Calculated properties

Crystal, Space group, Case, Functional, Remark, Result, observed
cubic HfIn2Br6(111) slab, "Fm-3m, cubic", -, r²SCAN, -, surface energy 0.02 J/m², -
cubic Mg4SrRb, "F-43m, cubic", on the lattice of BaSrMg4, GGA-PBEsol, doubtful, density of electronic states g(E) within roughly 0.2 eV on either side of the Fermi level 0.802 states/eV per atom, -
hexagonal Ta4SiC2As, "P-6m2, hexagonal", -, r²SCAN, -, real part of the dielectric function at 633 nm 0.86; imaginary permittivity ε″ at 633 nm 27, -
NaLuS2(0001) [R-3m]/Bi2O2Se(101) [I4/mmm] interface, -, -, r²SCAN+rVV10 with HSE06 band edges, -, hole barrier from the film into the substrate 0.00255 eV; electron barrier from the substrate into the film 2.30 eV, -
IrAg2Zn3, Cmmm, "neutral Ir vacancy, Ir-rich", r²SCAN, -, E_form 0.91 eV, -
monoclinic Hf5S8, "C2/m, monoclinic", -, r²SCAN, -, modulus of rigidity 46.4 GPa; elastic modulus (E) 116 GPa; Poisson's ratio ν 0.25; mass per unit volume 7.04 g/cm³; modulus of hydrostatic compression 75.9 GPa; universal anisotropic index 0.19, -
rhombohedral ordered ZnTe0.5Se0.5, "R3m, rhombohedral", -, r²SCAN with spin–orbit coupling, "The undoped crystal's own electrons and holes change the coefficient by 10 μV/K or more up to 10¹⁸ per cm³ at 900 K, and the second set's often at heavier doping and lower temperature too. Those values hang on the gap, and on giving electrons and holes the same relaxation time. r2SCAN usually makes a gap too narrow. HSE06 gives these bands a gap of 1.26 eV", ratio of electrical conductivity to relaxation time at 600 K without doping 0.00093 ×10¹⁸ per Ω m s; ratio of electrical conductivity to relaxation time at 900 K without doping 0.024 ×10¹⁸ per Ω m s, -
Be3N2, Ia-3, -, G0W0@r²SCAN, -, "min. Eg^dir (G0W0, r2SCAN start) 5.41 eV; difference between the direct and fundamental band gaps (G0W0 from r2SCAN) 0.00 eV", "Be3N2 (Ia-3): band gap 3.8 eV (film, ellipsometry)"
orthorhombic Zn6IrNi5, "Cmmm, orthorhombic", -, r²SCAN, -, lightness in the CIE L*a*b* color space 81; CIE a* -2; CIELAB b* 8; chroma in the CIE L*a*b* colour space 8, -
hexagonal Al9Co2La, "P6/mmm, hexagonal", -, r²SCAN, -, DOS at the Fermi level 0.30 per eV per atom, -
orthorhombic AlGaP2S8, "P222, orthorhombic", hole transport, HSE06 with spin–orbit coupling, -, Seebeck coefficient at 300 K and a carrier concentration of 1e+18 cm⁻³ 578 uV/K; Seebeck coefficient at 300 K and a carrier concentration of 1e+19 cm⁻³ 381 uV/K; Seebeck coefficient at 300 K and a carrier concentration of 1e+20 cm⁻³ 197 uV/K; Seebeck coefficient at 300 K and a carrier concentration of 1e+21 cm⁻³ 69 uV/K, -
monoclinic Zn5PdCo4, "P21, monoclinic", -, GGA-PBEsol, -, largest local moment 1.33 μB; μ0M 0.45 T; spin polarization ratio at the Fermi energy (absolute value) 10 %; energy change from FM to the most stable non-FM ordering 24 meV per magnetic atom, -
tetragonal CoFe4Ta5, "P4/mmm, tetragonal", -, PET-OMat-S (machine-learned potential), without LO-TO splitting, top zone-centre optical mode 190 1/cm, -
trigonal In3NAsSb, "P3m1, trigonal", -, MACE-MPA-0 (machine-learned potential), -, minimum optical phonon frequency ω_min at the Γ point (imaginary modes negative) 30.42 1/cm, -
monoclinic C8H4O4Sn, "C2, monoclinic", -, r²SCAN+rVV10 and r²SCAN, signs depend on the cell's orientation, piezoelectric modulus e14 -0.05 C m⁻²; piezoelectric modulus e16 0.14 C m⁻²; piezoelectric modulus e21 0.21 C m⁻²; piezoelectric modulus e22 0.12 C m⁻²; piezoelectric modulus e23 -0.04 C m⁻²; piezoelectric modulus e25 0.00 C m⁻², -
trigonal GaSrRbF6, "P312, trigonal", -, HSE, -, calculated smallest valence-to-conduction band separation at the same k-point 8.10 eV; calculated band gap in the presence of spin-orbit coupling 8.10 eV, -